Computed values

crystal & symmetry & system & theory & remark & result & experiment \\
\hline
Ag3BiCd2O6 & C2/m, no. 12 & free carriers (electrons) & HSE06 + SOC & - & thermoelectric power at 600 K and a carrier density of 1e+18 cm⁻³ -435 μV/K; thermoelectric power at 600 K and a carrier density of 1e+19 cm⁻³ -244 μV/K; thermoelectric power at 600 K and a carrier density of 1e+20 cm⁻³ -91 μV/K & - \\
BaGeSi3O9 & P-6c2, no. 188 & free carriers (electrons) & r2SCAN + SOC & - & thermoelectric power at 300 K and a carrier density of 1e+18 cm⁻³ -417 μV/K; thermoelectric power at 300 K and a carrier density of 1e+19 cm⁻³ -225 μV/K; thermoelectric power at 300 K and a carrier density of 1e+20 cm⁻³ -73 μV/K & - \\
Ba2CuO2F & R-3m & - & SevenNet-l3i5 (machine-learned potential) & - & shear modulus (VRH average) 11.36 GPa; E_Hill 31.19 GPa; elastic stiffness coefficient c11 63.81 GPa; elastic stiffness coefficient c12 41.47 GPa; elastic stiffness coefficient c13 31.53 GPa; elastic stiffness coefficient c33 44.11 GPa & - \\
SmRh & Pm-3m, no. 221 & - & DFT-r2SCAN & - & g(EF) 0.57 per eV per atom & - \\
Rb3Sc2HfTe6 & C2/m, no. 12 & - & r2SCAN+rVV10 & - & E_form -1.33 eV atom⁻¹ & - \\
CsHgF4 & C2/c, no. 15 & - & DFT-r2SCAN & - & effective mass of electrons 6.10 mₑ & - \\
SrPtGeSi & Cmcm, no. 63 & - & DFT-r2SCAN & - & N(EF) with SOC 0.39 per eV per atom & - \\
VFe & Fd-3m, no. 227 & - & DFT-r2SCAN & - & highest magnetic moment on any atom 2.37 μB; magnetisation μ0M 0.47 T; abs(P(EF)) 68 % & VFe (CuZn type, Pm-3m): saturation moment per atom = 0.49 μB (0 K, ordered state); VFe (Pm-3m): ordered moment = 0.91 μB (for Fe, ordered alloy, average Fe moment) \\
rock-salt barium telluride & - & free carriers (electrons) & HSE06 + SOC & - & thermoelectric power at 600 K and a carrier density of 1e+18 cm⁻³ -575 μV/K; thermoelectric power at 600 K and a carrier density of 1e+19 cm⁻³ -377 μV/K; thermoelectric power at 600 K and a carrier density of 1e+20 cm⁻³ -189 μV/K; thermoelectric power at 600 K and a carrier density of 1e+21 cm⁻³ -57 μV/K & - \\
Sr2ZnS3 & Pnma, no. 62 & holes & HSE06 + SOC & - & (PF/τ)_max (300 K) 8.5 ×10¹⁰ W/(m K² s); (PF/τ)_max (600 K) 14 ×10¹⁰ W/(m K² s); (PF/τ)_max (900 K) 19 ×10¹⁰ W/(m K² s) & - \\
InGaS3 & Cmc21, no. 36 & +2.4% isotropic strain within the (010) plane & rev-vdW-DF2 & doubtful & hole effective mass mh* harmonically averaged over directions 0.766 mₑ & - \\
rhombohedral Bi2Se3(0001) covered by SnSe(100) [Pnma] & - & - & r2SCAN+rVV10 & - & work of separation per unit area 0.29 J/m^2; shortest distance across the interface 3.28 Å; dipole potential step across the interface -0.11 eV & - \\
Zn6S5Te & C2 & - & DFT-PBEsol & - & B0 72 GPa & - \\
SrPd7Bi2P2 & C2/m & - & DFT-r2SCAN & - & ħω_p (intraband, unscreened) 3.71 eV; unscreened plasma energy (minimum over polarisation directions) 2.82 eV; lowest plasmon energy 12.40 eV; −ε1/ε2 at 633 nm 0.02; solar absorptivity of the opaque material 44 %; T_lum (film thickness 10 nm) 31 % & - \\
Zr2V3Co & R-3m, no. 166 & - & DFT-r2SCAN & - & shear modulus 56.5 GPa; E 152 GPa; ν 0.35; density 6.91 g/cc; bulk modulus −V(∂P/∂V) 164 GPa; universal anisotropy 0.29 & - \\
monoclinic hafnium oxide & P21/c, no. 14 & C–In complex (C_O–In_Hf) & PBE0 & - & metastable trap level Et − Ev (+/0) 3.47 eV; metastable trap level Et − Ev (2-/3-) 3.65 eV & - \\
AgGa2 & I4/mcm, no. 140 & - & DFT-r2SCAN & - & PDOS(EF) of silver 4d orbitals per eV per atom of Ag 0.071; PDOS(EF) of gallium 4s orbitals per eV per atom of Ga 0.086; PDOS(EF) of gallium 4p orbitals per eV per atom of Ga 0.38 & - \\
beta-calcium pentafluoroaluminate & - & - & DFT-r2SCAN & - & V/N 12.9 A^3/atom & CaAlF5 (C2/c): volume = 13.09 Å³/atom (diffraction) \\
YZn2Ge2 & P-3m1, no. 164 & - & MACE-MPA-0 (machine-learned potential) & - & softest optical mode frequency at q = 0 (negative if unstable) 62.66 1/cm & - \\
Ba2IrO4 & P4/mmm, no. 123 & - & DFT-r2SCAN & - & absolute value of the spin moment μS at the Ir site (SOC included) 1.11 μB; absolute value of the spin moment μS at the O site (SOC included) 0.26 μB & - \\
Ra2AmS6 & P42/nmc & - & r2SCAN+rVV10 & - & hole effective mass mh* in the (001) plane 0.82 mₑ & - \\
YP2 & P6/mmm, no. 191 & - & DFT-HSE06 & - & softest optical mode frequency at q = 0 (negative if unstable) -118.7 1/cm & - \\
Sc3RhC4(110) surface & C2/m, no. 12 & top layer C, then Sc, C and Sc & DFT-r2SCAN & - & tensile surface stress τ averaged over in-plane directions 1.1 N/m & - \\
α-silicon nitride(3-1-21) surface & - & - & DFT-r2SCAN & may be polar & surface energy per unit area 3.01 J/m^2 & Si3N4 (phase not stated): mean surface energy = 1.8 J/m² (clean powder surface) \\
magnesium pyrovanadate (Mg2V2O7) & C2/c, no. 15 & - & DFT-r2SCAN & - & bulk modulus divided by modulus of rigidity 1.69; longitudinal sound velocity vL 5.97 km s⁻¹; transverse acoustic velocity 3.43 km s⁻¹; average sound velocity 3.81 km s⁻¹; Debye temp. 479 K; minimum lattice thermal conductivity 1.3 W m-1 K-1 & - \\
ZrTa3Co2 & Fmm2 & - & DFT-r2SCAN & - & second-order elastic constant C44 46.2 GPa; second-order elastic constant C55 51.9 GPa; second-order elastic constant C66 66.3 GPa & - \\
Ti3Mn & Immm, no. 71 & at 6 GPa & DFT-r2SCAN & - & softest optical mode frequency at q = 0 (negative if unstable) 98.24 1/cm & - \\
MgAu2(SO4)4 & Fdd2, no. 43 & - & DFT-r2SCAN & signs depend on the cell's orientation & electro-optic tensor element r13 -1.14 pm/V; electro-optic tensor element r33 -0.92 pm/V; electro-optic tensor element r51 -0.33 pm/V; electro-optic tensor element r23 -0.28 pm/V; electro-optic tensor element r42 0.26 pm/V & - \\
La2Rh4SnP3 & P-4m2, no. 115 & - & DFT-r2SCAN & - & interband imaginary permittivity ε″ at 3 eV 10; interband imaginary permittivity ε″ at 5 eV 11 & - \\
Sn2W3Cl14 & P1 & - & r2SCAN+U+rVV10 & - & net magnetic moment μ 0.00 μB per atom & - \\
SrMo2O4 & P-1 & - & r2SCAN+rVV10 & - & calculated band gap 1.19 eV & - \\
Sb2O3 & Fd-3m & - & HSE06+D3 & - & net magnetic moment μ 0.00 μB per atom & - \\